DFT results

- Sr2Rh3Sn in R-3m, Ba incorporated on the Sr sublattice (Ba_Sr), 1 in 8: WC (remark: doubtful: it includes the strain energy of another functional's geometry) ΔE_sub 0.32 eV
- K2MnCl6 in Fm-3m: r2SCAN+U mean Bader effective charge QB of K 0.89 e, mean Bader effective charge QB of Mn 1.66 e, mean Bader effective charge QB of Cl -0.57 e
- Dy2Sn2O7 in Fd-3m, (311) surface, terminated by a half layer of O over 2 Dy (out of Dy3Sn), 2 O, O, a half layer of O and O and, on the other side, terminated by a half layer of O over DySn (out of Dy3Sn), a half layer of O and O: r2SCAN average surface formation energy 2.00 J m⁻², average isotropic surface stress (positive = tensile) 0.4 N/m
- Cs6SBr in C2/m, (010) surface: r2SCAN+rVV10 WF 1.99 eV
- CuGaSeS in Cc: HSE06 calculated Eg 1.75 eV [lab value: CuGaSeS (I-42d): optical gap 1.92 eV (absorption)]
- VW4Si10 in I4/mmm: r2SCAN ħω_p 2.7 eV, square root of the mean-square Fermi velocity 0.48 ×10⁶ m/s, density of states at the Fermi level for both spins 0.16 per eV per atom, electron-phonon coupling parameter λep 0.17, transport e-ph coupling strength (λtr) 0.17, phonon energy at 50% of the integrated transport EPC strength λtr 35 meV
- La2Rh6Sb in C2/m: r2SCAN number of 5s electrons per antimony atom in filled states 1.4, barycentre of the filled part of the Sb 5s band referenced to the Fermi energy -10.50 eV, number of 5p electrons per antimony atom in filled states 3.2, barycentre of the filled part of the Sb 5p band referenced to the Fermi energy -4.10 eV
- KCeHgCl6 in P-31c: r2SCAN+rVV10 net magnetization 0.00 μB per atom
- monoclinic ZrO2(111) covered by rhombohedral LaCuO2(01-12): r2SCAN+rVV10 work of separation 1.39 J m⁻², minimum distance across the interface d_min 2.11 Å, interface dipole potential -1.48 eV
- Y2IrPd3Ga4 in P-4m2: r2SCAN formation energy -0.83 eV per atom
- Ba2PdGa in R3m: r2SCAN+rVV10 incompressibility 17 GPa
- Ca3MgO4 in Pmmm, electrons: HSE06+SOC maximum S²σ/τ at room temperature 8.6 ×10¹⁰ W/(m K² s), maximum S²σ/τ at 600 K 31 ×10¹⁰ W/(m K² s), maximum S²σ/τ at 900 K 61 ×10¹⁰ W/(m K² s)
- hexagonal GeSb4Te7: r2SCAN+rVV10 mean Bader effective charge QB of Ge 0.44 e, mean Bader effective charge QB of Sb 0.59 e, mean Bader effective charge QB of Te -0.40 e
- NiCu3 in Pmmm: PET-OMAD-S (machine-learned potential) incompressibility 166 GPa
- CaRh2GeSi in I4mm: r2SCAN stiffness matrix element C11 228 GPa, stiffness matrix element C12 96.6 GPa, stiffness matrix element C13 69.9 GPa, stiffness matrix element C33 176 GPa, stiffness matrix element C44 67.7 GPa, stiffness matrix element C66 108 GPa
- Cs2Ac2ZrSe6 in C2/m, antisite Zr on the Ac sublattice (Zr_Ac): HSE06 (remark: further charges may be stable) (+1/0) donor level above the valence band 2.36 eV, (+1/0) donor level below the conduction band 0.32 eV
- NaSn3SbTe5 in R3m: r2SCAN+rVV10 formation energy relative to the convex hull 2 meV atom⁻¹, crystal binding energy relative to isolated atoms 3.07 eV per atom, D_calc 5.95 g cm⁻³, ΔHf (incl. SOC) -0.370 eV per atom
- Ni3PdPt2 in P4/mmm, double counting: fixed, kelvin: 600: PBEsol+DMFT at 600 K with a fixed double counting, paramagnetic band gap of the paramagnetic state from DMFT 0.0 eV, DMFT mass enhancement 1.70, DMFT electronic specific heat coefficient per formula unit 46.9 mJ/(mol K²), maximum single-axis long-lived local moment of the paramagnetic phase from DMFT 0.40 Bohr magnetons, maximum root-mean-square z component of the instantaneous local moment in DMFT 1.08 Bohr magnetons
- C5H6N2O5 in P-1: r2SCAN+rVV10 average Bader volume of C 6.4 Å^3, average Bader volume of H 2.5 Å^3, average Bader volume of O 17.0 Å^3, average Bader volume of N 13.0 Å^3
- HfGe2 on InAlAs2(110): r2SCAN with HSE06 band edges (remark: this method failed a lab check: a barrier's change between two contacts on one III–V crystal; this method failed a lab check: a barrier's change between two nitrides or other such compounds on Si or Ge) Ec − EF at the interface 0.31 eV, EF − Ev at the interface 1.05 eV
- CoRhAsO6 in P-31c: r2SCAN+U one-dimensional r.m.s. amplitude of vibration of cobalt atoms at 0 K 0.041 Å, one-dimensional r.m.s. amplitude of vibration of rhodium atoms at 0 K 0.029 Å, one-dimensional r.m.s. amplitude of vibration of arsenic atoms at 0 K 0.033 Å, one-dimensional r.m.s. amplitude of vibration of oxygen atoms at 0 K 0.051 Å
- CeHf7O16 in P-1, holes: r2SCAN+SOC maximum S²σ/τ at room temperature 10 ×10¹⁰ W/(m K² s), maximum S²σ/τ at 600 K 11 ×10¹⁰ W/(m K² s), maximum S²σ/τ at 900 K 10 ×10¹⁰ W/(m K² s)
- CoSO4 in P3_121: r2SCAN+U maximum spin moment within an atomic sphere 2.55 Bohr magnetons [lab value: CoSO4 (Pnma): ordered moment 3.22 μB (for Co, 4.2 K, neutron diffraction)]
- Ta2Cu in I4/mmm: r2SCAN unscreened free-carrier plasma energy ħω_p 6.24 eV, minimum unscreened plasma energy over polarizations 4.66 eV, lowest bulk plasmon energy 20.19 eV, localized surface plasmon resonance quality factor −ε1/ε2 at 633 nm 0.11, solar-weighted absorptance of an optically thick sample 36 %, visible light transmittance of a 10 nm film 23 %
- TiWB2 in Amm2: r2SCAN stiffness matrix element C11 616 GPa, stiffness matrix element C12 176 GPa, stiffness matrix element C13 112 GPa, stiffness matrix element C22 554 GPa, stiffness matrix element C23 143 GPa, stiffness matrix element C33 619 GPa
- ScHf2AgN in P4/mmm: r2SCAN calculated band gap including spin-orbit coupling 0.00 eV
- PtRhF6 in P-1: HSE06 optical dielectric constant 3.86, refractive index 1.96, birefringence Δn 0.156, normal-incidence reflectance below the band gap 0.106, electronic polarizability 11.6 Å³ per formula unit
- NbMnRuIr in F-43m: r2SCAN CIELAB lightness L* 81, a* -4, b* (CIELAB color) -1, chroma in the CIE L*a*b* colour space 4
- Cu2ZnO4 in Fd-3m: r2SCAN Nv at room temperature 1.7e+20 cm⁻³, separation of the two highest valence bands in the VBM spin channel 0.00 eV, energy separation between the spin-up and spin-down valence-band maxima 0.36 eV
- Ba4CdO5 in I4/m: SCAN+rVV10 atomic volume 19.2 Å³/atom
- La2Ag2In in P4/mbm: r2SCAN CIELAB lightness L* 77, a* 3, b* (CIELAB color) 4, chroma in the CIE L*a*b* colour space 5
- rhombohedral CuRhO2(11-20)/tetragonal CuInSe2(103) junction: r2SCAN+rVV10 with HSE06 band edges valence band lineup (film measured from the substrate) -0.229 eV, conduction band lineup (film measured from the substrate) 1.32 eV